TiAl3 [Cmmm] by PET-OMAD-S (machine-learned potential) → bulk modulus 100 GPa [experiment: TiAl3 (I4/mmm): bulk modulus = 97 GPa (ultrasonic pulse echo)]
cubic Co (001) [Fd-3m], d_slab = 7.6 Å by LDA → work function 4.77 eV [experiment: Co (P63/mmc): work function = 4.9 eV]
CuSbF5 [P21] by r2SCAN → largest atomic moment 0.74 μB, magnetisation 0.00 T, lead of parallel spins over the best other order -36 meV per magnetic atom
tetragonal NiFeF₆ [P4/mmm] by r²SCAN+U → density 3.49 g/cm³, energy above competing phases 61 meV/atom, states at Fermi level 0.15 per eV per atom
rhombohedral KNa₃H₄ [R-3m] by r²SCAN+rVV10 → density 1.50 g/cm³, energy above competing phases 25 meV/atom, cohesive energy 1.99 eV/atom
orthorhombic LuCoC₂ [Amm2] by PBEsol, Reuss's bound at 300 K → Reuss bulk modulus at 300 K by PBEsol 170.3 GPa
crystal of ZnO with lithium doping of 10^16.5 per cm³, thermally annealed at 750 °C following 800 °C growth at anion share 1 under hydrogen at 10^−1 bar by r²SCAN (remark: hydrogen from H2 or its compound with the anion, whichever gives it the lower chemical potential; an upper limit) → log10 of the compensating charge per cm³ 12
rhombohedral GaBAs₂ [R3m], (0001) in-plane biaxial strain of -0.75% by PBEsol → shear modulus (Hill average) 66.12 GPa, Young's modulus (Hill average) 161.8 GPa, elastic constant C11 184.3 GPa, elastic constant C12 49.36 GPa, elastic constant C13 44.80 GPa
InGaSTe, atomically thin sheet, bilayer, one layer rotated by 180°, S at the hollow site by r²SCAN+D3(BJ)-ATM → binding energy of the two layers 0.206 J/m²
CuGaSe₂ with 10^19.4 zinc dopant atoms per cubic centimetre, synthesized at 375 °C with the anion share set to 1 and the copper share to 1 by r²SCAN → acceptor level 0.0408 eV
K3Ac2Te4I [P21/m] by r²SCAN+rVV10 → density 4.13 g/cm³, cohesive energy 3.84 eV/atom
rhombohedral CrMoCl₆ [R3] by PBE → volume 28.0 Å³ per atom
tetragonal SiO₂ [I-4m2] by r²SCAN+rVV10 → density 2.15 g/cm³, energy above competing phases 30 meV/atom, cohesive energy 6.53 eV/atom [experiment: SiO2 (amorphous, fused quartz): density = 2200 kg/m³ (298 K); SiO2 (α-tridymite): cohesive energy = 6.3675 eV per atom (0 K)]
tetragonal LuNiBC [P4/nmm] by r2SCAN → density 9.38 g/cm³, cohesive energy 6.34 eV/atom, states at Fermi level 0.16 per eV per atom
tetragonal NaZnSb [P4/nmm] by PBEsol → lattice constant a 4.394 Å, lattice constant c 7.401 Å, density 4.883 g/cm³, mean distance to the nearest neighbour 2.903 Å, shortest distance from Sb to its first shell of neighbours 2.745 Å, longest distance from Sb to its first shell of neighbours 2.745 Å [experiment: a = 4.44, c = 7.49 Å (diffraction)]
CsFe2Ni4Se2 [P4/mmm] by PBE → largest atomic moment 2.97 μB, magnetisation 0.00 T, size of the spin polarisation at Fermi level 0.0 %, lead of parallel spins over the best other order 0.0 meV per magnetic atom